| Crystal | Space group | System | measured | Functional | Remark | Result |
|---|---|---|---|---|---|---|
| orthorhombic BaPbP2O7 | Pnma | - | - | r2SCAN meta-GGA | - | nearest-neighbour P–O distance 1.52 Å; nearest-neighbour Pb–O distance 2.43 Å; nearest-neighbour Ba–O distance 2.68 Å |
| triclinic Zr11VO24 | P1 | - | - | r²SCAN+U and HSE06 | signs depend on the cell's orientation | piezoelectric strain coefficient d21 -1.0 pC/N; piezoelectric strain coefficient d22 -1.0 pC/N; piezoelectric strain coefficient d23 1.1 pC/N; piezoelectric strain coefficient d24 -0.5 pC/N; piezoelectric strain coefficient d25 0.5 pC/N; piezoelectric strain coefficient d26 0.5 pC/N |
| cubic Fr4NaCd3F12 | Im-3m | - | - | HSE06 hybrid DFT | - | calculated energy gap for one spin direction 6.47 eV |
| cubic ZrFe4Al | F-43m | - | - | r2SCAN meta-GGA | - | unscreened plasma frequency 3.16 eV; rms band velocity at the Fermi level 2.57 ×10⁵ m/s; electrical resistivity times electron MFP 15.1 ×10⁻¹⁶ Ω m²; transport spin polarization Pt 48 % |
| monoclinic Ba3Sn2Bi3 | C2/m | - | - | r²SCAN+rVV10 | - | Ba 5d PDOS at EF (states/eV/Ba atom) 0.26; Sn 5s PDOS at EF (states/eV/Sn atom) 0.053; Sn 5p PDOS at EF (states/eV/Sn atom) 0.53; Bi 6s PDOS at EF (states/eV/Bi atom) 0.040; Bi 6p PDOS at EF (states/eV/Bi atom) 0.57 |
| trigonal Sr2SeCl2 | P-3m1 | (0001) facet | - | r2SCAN meta-GGA | - | surface energy σ 0.11 J/m² |
| monoclinic NiVO2 | P21/m | - | - | r2SCAN meta-GGA | - | shear modulus 63 GPa; Young's modulus (Y) 168 GPa |
| non-crystalline TiO2-ZrO2 (molar ratio 84:16) | - | - | - | r²SCAN+rVV10 | a learned potential made the glass; this method failed its lab check; its conductivities tend to be low | AF thermal conductivity at 600 K 1.44 W/(m·K) |
| GeSiSe3 | C2/m | at 600 K | - | r²SCAN+rVV10 | - | κph ∥ a 1.6 W/(m·K); κph ∥ b 4.6 W/(m·K); κL along c 0.42 W/(m·K) |
| cubic FeCo2Ga | Fm-3m | at 3 GPa | FeCo2Ga (Fm-3m) at ambient pressure: volume 11.80 Å³/atom (diffraction) | DFT-LDA | - | average volume per atom 10.7 A^3/atom |
| orthorhombic SrB2O4 | Pbcn | F_{O} center, site 8d at 0.09 0.24 0.59, in the growth that favours it most | - | r²SCAN with HSE06 band edges | - | energy of defect formation with the Fermi level at the gap centre 0.91 eV |
| tetragonal Ti3Cu4In | P4/mmm | - | - | r2SCAN meta-GGA | - | absorptive part of the interband relative permittivity at 3 eV 9.6; absorptive part of the interband relative permittivity at 5 eV 9.9 |